DFT results

MACE-MPA-0 (machine-learned potential) gives Sn$_2$CdPbSe$_4$ (space group Pmmm) a volume of 27 Å³/atom.
OFR2 predicts that AgSr$_2$ (space group Pnnm) (at p = 2 GPa) has a volume of 39 Å³/atom.
r2SCAN+rVV10 gives C9H18S2Te (space group P21) a volume of 9 Å³/atom.
r2SCAN meta-GGA gives Al$_2$Au$_6$Pd$_3$Ni$_5$ (space group C2) a volume of 14 Å³/atom.
r2SCAN meta-GGA predicts that Ti3MoIr2 (space group Cmmm) has a volume of 15 Å³/atom.
DFT (PBEsol) gives Ni$_6$Pt$_6$PdCo (space group Cm) a volume of 13 Å³/atom.
r2SCAN meta-GGA gives Al$_3$AuMg$_3$Si$_2$ (space group P$\bar{6}$2m) a volume of 18 Å³/atom.
r2SCAN+U gives Mo$_2$MgBa$_3$O$_9$ (space group C2) a volume of 13 Å³/atom.
r2SCAN meta-GGA predicts that NaCm(SO$_4$)$_2$ (space group P$\bar{1}$) has a volume of 13 Å³/atom.
DFT (PBEsol) gives La2FeIr4Ga3 (space group P-4m2) (remark: not the ground state) a volume of 18 Å³/atom.
r2SCAN meta-GGA gives In$_3$PdBa (space group I4mm) a volume of 27 Å³/atom.
PET-OMAD-S (machine-learned potential) predicts that NiSe$_2$ (space group C2/m) has a volume of 17 Å³/atom. In the lab, NiSe2 (Pa-3) shows a volume of 17.65 Å³/atom (diffraction).
rev-vdW-DF2 gives WMo2S4Se2 (space group P-6m2) a volume of 19 Å³/atom.
r2SCAN+rVV10 gives AgTa2S4 (space group P-3m1) a volume of 18 Å³/atom.
PET-OMAD-S (machine-learned potential) gives Pd4Cd3 (space group R-3) a volume of 16 Å³/atom.
r2SCAN+U predicts that PuSrRbBr$_6$ (space group P$\bar{3}$1c) has a volume of 42 Å³/atom.
HSE06 hybrid DFT predicts that Al$_2$NbTi (space group P4/mmm) (superlattice period 2 + 2) has a volume of 16 Å³/atom.
r2SCAN meta-GGA gives MoGe2 (space group P6222) (-0.75% biaxial strain in the (0001) plane) a volume of 15 Å³/atom. In experiments on unstrained MoGe2 (Pnma), the volume is 15.65 Å³/atom (diffraction).
PET-OMat-S (machine-learned potential) predicts that Cd$_4$MgSeTe$_4$ (space group Imm2) has a volume of 34 Å³/atom.
PET-OMAD-S (machine-learned potential) predicts that GaTi$_2$N (space group R$\bar{3}$m) (at p = 10 GPa) has a volume of 12 Å³/atom.
r2SCAN+rVV10 gives Rb2PbThSe4 (space group P2/m) a volume of 33 Å³/atom.
DFT (PBEsol) predicts that B$_2$PSb (space group R3m) has a volume of 15 Å³/atom.
rSCAN predicts that rock-salt CsF (space group Fm$\bar{3}$m) (uniaxial [001] strain of -0.8%) has a volume of 27 Å³/atom. Experiment gives unstrained CsF (Fm-3m) a volume of 27.11 Å³/atom (diffraction).
r2SCAN meta-GGA gives InSc$_6$Si$_2$ (space group Immm) a volume of 21 Å³/atom.
DFT (PBEsol) gives Ga$_2$K$_2$O$_2$TeS (space group Pmm2) (superlattice period 2 + 2) a volume of 23 Å³/atom.
r2SCAN meta-GGA predicts that Co$_5$La$_6$GeC$_5$ (space group P$\bar{1}$) has a volume of 17 Å³/atom.
r2SCAN meta-GGA gives Fe$_5$O$_7$ (space group C2/m) a volume of 10 Å³/atom.
HSE06 hybrid DFT predicts that Au$_2$Cs$_2$TeSe (space group Amm2) (superlattice period 1 + 1) has a volume of 42 Å³/atom.
r2SCAN meta-GGA gives ThCe$_4$N$_5$H$_4$ (space group I$\bar{4}$) a volume of 15 Å³/atom.
r2SCAN meta-GGA gives Ga$_3$ZnY$_2$ (space group P3m1) a volume of 20 Å³/atom.
r2SCAN meta-GGA predicts that NiWB (space group Pnma) has a volume of 10 Å³/atom.
DFT-LDA gives CdSn$_2$PbS$_4$ (space group P2/m) a volume of 23 Å³/atom.